First-principles data

GGA-PBE gives Cr4MnCoC2 [Pmn21] a maximum local magnetic moment of 0.62 Bohr magnetons, a magnetization of 0.00 T, a spin polarization ratio at the Fermi energy (absolute value) of 0.0 % and an energy change from FM to the most stable non-FM ordering of -1 meV per magnetic atom.

r2SCAN+U gives LiCuFeF6 [C2] a maximum local magnetic moment of 4.05 Bohr magnetons, a magnetization of 0.49 T and an energy change from FM to the most stable non-FM ordering of -33 meV per magnetic atom.

r2SCAN+rVV10 gives VTiAgSe<sub>4</sub> [P2/m] a maximum local magnetic moment of 1.83 Bohr magnetons, a magnetization of 0.16 T, a spin polarization ratio at the Fermi energy (absolute value) of 90 % and an energy change from FM to the most stable non-FM ordering of 5 meV per magnetic atom.

r2SCAN+U+rVV10 predicts that cobalt pyroborate [P-1] has a maximum local magnetic moment of 2.61 Bohr magnetons, a magnetization of 0.00 T and an energy change from FM to the most stable non-FM ordering of -4 meV per magnetic atom.

r²SCAN gives TiRhNa<sub>2</sub>O<sub>6</sub> [R3] a maximum local magnetic moment of 1.16 Bohr magnetons, a magnetization of 0.00 T and an energy change from FM to the most stable non-FM ordering of -19 meV per magnetic atom.

r²SCAN gives Pt<sub>2</sub>La<sub>3</sub>Ge<sub>5</sub> [Cmcm] (remark: the magnetic order is undecided) a maximum local magnetic moment of 0.18 Bohr magnetons, a magnetization of 0.00 T, a spin polarization ratio at the Fermi energy (absolute value) of 0.0 % and an energy change from FM to the most stable non-FM ordering of -1 meV per magnetic atom.

r²SCAN gives Fe<sub>2</sub>Mn<sub>3</sub>B<sub>2</sub> [C2/c] a maximum local magnetic moment of 3.06 Bohr magnetons, a magnetization of 2.11 T, a spin polarization ratio at the Fermi energy (absolute value) of 23 % and an energy change from FM to the most stable non-FM ordering of 9 meV per magnetic atom.

r²SCAN gives Tl<sub>3</sub>Mg<sub>3</sub>Gd<sub>2</sub> [Fmmm] a maximum local magnetic moment of 7.31 Bohr magnetons, a magnetization of 0.00 T, a spin polarization ratio at the Fermi energy (absolute value) of 0.0 % and an energy change from FM to the most stable non-FM ordering of -37 meV per magnetic atom.

r2SCAN+rVV10 gives Eu3HSCl5 [Cm] a maximum local magnetic moment of 6.88 Bohr magnetons, a magnetization of 0.97 T and an energy change from FM to the most stable non-FM ordering of 2 meV per magnetic atom.

GGA-PBE gives Mo<sub>3</sub>CoN<sub>4</sub> [P-3m1] a maximum local magnetic moment of 1.73 Bohr magnetons, a magnetization of 0.00 T, a spin polarization ratio at the Fermi energy (absolute value) of 0.0 % and an energy change from FM to the most stable non-FM ordering of -59 meV per magnetic atom.

r²SCAN gives Sn<sub>4</sub>Ga<sub>2</sub>Mn<sub>6</sub>Sc [P6/mmm] (remark: the magnetic order is undecided) a maximum local magnetic moment of 3.66 Bohr magnetons, a magnetization of 1.03 T, a spin polarization ratio at the Fermi energy (absolute value) of 26 % and an energy change from FM to the most stable non-FM ordering of 0.0 meV per magnetic atom.

r²SCAN predicts that Co<sub>4</sub>GdB<sub>4</sub> [P4<sub>2</sub>/n] has a maximum local magnetic moment of 6.99 Bohr magnetons, a magnetization of 0.00 T, a spin polarization ratio at the Fermi energy (absolute value) of 0.0 % and an energy change from FM to the most stable non-FM ordering of -5 meV per magnetic atom.

Experiment gives V2ZnO4 (Fd-3m) an ordered moment of 0.65 μB (for V, in the slightly tetragonal phase below 51 K, at 1.8 K, by neutron diffraction, on a powder). r²SCAN gives V<sub>2</sub>ZnO<sub>4</sub> [Fd-3m] a maximum local magnetic moment of 1.46 Bohr magnetons.

r2SCAN+U predicts that NASICON-type Li<sub>3</sub>V<sub>2</sub>P<sub>3</sub>O<sub>12</sub> [R-3] has a maximum local magnetic moment of 1.57 Bohr magnetons and a magnetization of 0.21 T.

r²SCAN gives FeNa<sub>5</sub>O<sub>4</sub> [Pmmn] a maximum local magnetic moment of 3.65 Bohr magnetons, a magnetization of 0.00 T and an energy change from FM to the most stable non-FM ordering of -1 meV per magnetic atom.

GGA-PBEsol predicts that PaH<sub>2</sub> [Fm-3m] has a maximum local magnetic moment of 0.51 Bohr magnetons, a magnetization of 0.30 T, a spin polarization ratio at the Fermi energy (absolute value) of 81 % and an energy change from FM to the most stable non-FM ordering of 16 meV per magnetic atom.

r2SCAN+rVV10 gives Gd<sub>2</sub>SeBr<sub>2</sub> [R-3m] a maximum local magnetic moment of 7.06 Bohr magnetons, a magnetization of 0.00 T, a spin polarization ratio at the Fermi energy (absolute value) of 0.0 % and an energy change from FM to the most stable non-FM ordering of -44 meV per magnetic atom.

r²SCAN predicts that Fe<sub>3</sub>Li<sub>5</sub>S<sub>6</sub> [Cm] has a maximum local magnetic moment of 3.41 Bohr magnetons, a magnetization of 0.00 T and an energy change from FM to the most stable non-FM ordering of -114 meV per magnetic atom.

r²SCAN gives MnVAs<sub>2</sub> [Pmc2<sub>1</sub>] a maximum local magnetic moment of 3.53 Bohr magnetons, a magnetization of 0.00 T and a spin polarization ratio at the Fermi energy (absolute value) of 0.0 %.

r²SCAN predicts that Eu3SnO [Pm-3m] has a maximum local magnetic moment of 6.68 Bohr magnetons, a magnetization of 1.95 T, a spin polarization ratio at the Fermi energy (absolute value) of 97 % and an energy change from FM to the most stable non-FM ordering of 27 meV per magnetic atom.

r2SCAN+U gives MoFe<sub>4</sub>Ba<sub>3</sub>O<sub>12</sub> [R3] a maximum local magnetic moment of 4.01 Bohr magnetons, a magnetization of 0.00 T and an energy change from FM to the most stable non-FM ordering of -154 meV per magnetic atom.

r²SCAN predicts that CuNi<sub>3</sub>FeLa [P-6m2] has a maximum local magnetic moment of 2.94 Bohr magnetons, a magnetization of 0.49 T, a spin polarization ratio at the Fermi energy (absolute value) of 38 % and an energy change from FM to the most stable non-FM ordering of 83 meV per magnetic atom.

HSE predicts that gadolinium(III) sulfide [Pnma] has a maximum local magnetic moment of 7.00 Bohr magnetons and an energy change from FM to the most stable non-FM ordering of -1 meV per magnetic atom.

r2SCAN+U gives FeNi<sub>5</sub>Li<sub>3</sub>O<sub>9</sub> [C2/m] (remark: the magnetic order is undecided) a maximum local magnetic moment of 3.93 Bohr magnetons, a magnetization of 0.67 T, a spin polarization ratio at the Fermi energy (absolute value) of 100 % and an energy change from FM to the most stable non-FM ordering of -14 meV per magnetic atom.